Computed values

Crystal & Space group & System & experiment & Functional & Atomic volume [Å3/atom] \\
\hline
MgSrBaTeO$_{6}$ & F$\bar{4}$3m & - & - & r²SCAN & 13 \\
Sn$_{4}$Ca$_{2}$Sr & Immm & - & - & r²SCAN & 32 \\
AgPdSrBa & F$\bar{4}$3m & - & - & r²SCAN & 29 \\
Ba2SrO3 & Immm & +3% uniaxial strain along [010] & - & PBEsol & 20 \\
AlScO$_{3}$ & P2$_{1}$/m & - & AlScO3 (Pnma): volume 9.30 Å³/atom (283 K, diffraction) & MACE-MPA-0 (machine-learned potential) & 12 \\
RhGe$_{4}$ & P3$_{1}$21 & - & - & PBEsol & 17 \\
YZrAs & P4/nmm & - & - & optB88-vdW & 22 \\
AlMn$_{3}$B$_{4}$ & Pmmm & - & - & r²SCAN & 9 \\
Sr3SiO5 & P4/ncc & - & volume 14.44 Å³/atom (diffraction) & r2SCAN0 & 14 \\
InMgRbO$_{3}$ & Cmcm & - & - & r²SCAN & 15 \\
K$_{2}$GeTe$_{5}$ & I4/mcm & - & - & r2SCAN+rVV10 & 33 \\
SrMgGa3 & I-4m2 & - & - & SevenNet-0 (machine-learned potential) & 23 \\
Hf3TaTi6Ir2 & R3m & - & - & PBEsol & 17 \\
CsSbN & C2/m & - & - & r²SCAN & 37 \\
LiAsSe2 & R3m & - & LiAsSe2 (Cc): volume 21.74 Å³/atom (100 K, diffraction) & PET-OMAD-S (machine-learned potential) & 21 \\
GaAlP2 & P-4m2 & - & - & GFN1-xTB (tight binding) & 22 \\